* AuSn11O24 (P2/m): r2SCAN calculated bandgap 0.45 eV
* CuAu₃(100) on a tetragonal GeO₂(100) substrate: r²SCAN+rVV10 with HSE06 band edges (remark: this method failed a lab check: a barrier's change between two metals on one substrate) Schottky barrier Φn 0.46 eV, Schottky barrier Φp 3.29 eV
* L12 CoNi₃: r2SCAN net magnetic moment μ 1.04 μB per atom [measured: CoNi3 (alloy, Fm-3m): saturation moment per atom 0.9625 μB (magnetic induction)]
* C20H10F2N2O2 (P-1): r²SCAN+rVV10 dNN(C–H) 1.08 angstrom, dNN(C–N) 1.16 angstrom, dNN(C–F) 1.34 angstrom, dNN(C–O) 1.36 angstrom, nearest-neighbour C–C distance 1.37 angstrom
* Ti₉Se₂(010) grown on DyH₂(110): r²SCAN+rVV10 work of separation W_sep 1.55 J/m², shortest interfacial contact distance 1.97 angstrom, work function difference (Ti₉Se₂ minus DyH₂) 2.18 eV
* ErBi2O4I (P4/mmm): r2SCAN u_rms,∥c(I, 298 K) 0.132 angstrom, root mean square atomic displacement (I, ⊥ c, 298 K) 0.105 angstrom
* Br₅ClKV (Imm2): PBEsol cell volume per atom 30.3 Å3/atom
* MgBeSi2P4 (I-4): r²SCAN+rVV10 G-modulus 51 GPa, modulus of elasticity 129 GPa
* BaCu₂O₇SrTlY (Pm): r²SCAN+U net magnetic moment μ 0.00 μB per atom
* K₂Mg₂O₆Po (C2/m): r²SCAN shifted to the HSE06 gap refractive index along c* at a wavelength of 589 nm 1.78, refractive index along the a axis at 589 nm 1.88, refractive index at 589 nm for light polarized along b 1.88
* BaSr (P2₁/m): r2SCAN elastic stiffness constant C44 8.4 GPa, elastic stiffness constant C55 5.3 GPa, elastic stiffness constant C66 5.5 GPa, elastic stiffness constant C15 0.0 GPa, elastic stiffness constant C25 -3.5 GPa, elastic stiffness constant C35 3.6 GPa
* cinnabar-type HgSe (P3221): r²SCAN+rVV10 and r²SCAN (remark: signs depend on the cell's orientation) piezoelectric tensor component e11 0.35 C m⁻², piezoelectric tensor component e14 -0.45 C m⁻²
* monolayer HfSe2 on Au(111): r²SCAN+rVV10 work per unit area to rigidly separate the interface 0.556 J/m², interfacial spacing 2.885 angstrom, work function Φ of the contact 5.322 eV, change in E_vac after adding the 2D layer -0.376 eV
* CdCl₆Sn₂ (C2/m): r²SCAN+rVV10 formation energy per atom -1.28 eV atom⁻¹
* AsCs₂CuSe₄ (I4̄): HSE06 calculated minimum direct band gap 1.66 eV, calculated electronic band gap Eg with SOC included 1.63 eV, density 4.60 g/cm3, E_hull (compound itself excluded from the hull) 20 meV per atom
* CoHf₂N₂ (I4/mmm): r2SCAN magnetic moment at the Co site 1.02 μB, magnetic moment at the N site -0.04 μB
* GaRh₂Sc₃ (P4/mmm): r2SCAN density of states at the Fermi energy 0.40 per eV per atom
* In₂MoO₆ (P4₂/mnm), oxygen self-interstitial: r²SCAN with HSE06 band edges (remark: further charges may be stable) transition level ε(0/2−) measured from the VBM 2.06 eV, transition level ε(0/2−) measured down from the CBM 0.25 eV
* U2ReSi3 (P63/mmc): r2SCAN plasma frequency ωp 1.86 eV, r.m.s. Fermi speed 1.45 ×10⁵ m/s, product of electrical resistivity ρ and carrier mean free path λ 23.1 ×10⁻¹⁶ Ω m², lowest plasma frequency ωp 1.62 eV, largest intraband plasma frequency 1.96 eV, ρλ product along the best axis 20.9 ×10⁻¹⁶ Ω m²
* PPt₅Ti (P4/mmm), ε_biax = +3% in the (001) plane: MS2 density of states N(E) averaged over approximately EF ± 0.2 eV 0.650 states/eV per atom
* LuAuO2 (P63/mmc): r2SCAN lowest optical phonon frequency at Γ (imaginary shown as negative) 21.52 cm-1, direction-averaged optical dielectric constant 5.443, long-wavelength index of refraction (isotropic average) 2.333
* Al₂YZn₃ (Cmmm), constrained to the YCu₃Al₂ lattice: r2SCAN average nearest-neighbor distance ⟨dNN⟩ 2.590 angstrom, average distance from the Zn site to its first coordination shell 2.694 angstrom
* MnSiY (P4/nmm), neutral yttrium vacancy, in the yttrium-rich limit: r2SCAN unrelaxed defect formation energy 3.56 eV, change in total magnetization 0.0 μB
* BaHf(BO3)2 (R-3c): HSE06, on the structure from r²SCAN, of the electrons alone, at long wavelengths birefringence at the HSE06 level 0.124, HSE06 refractive index 1.751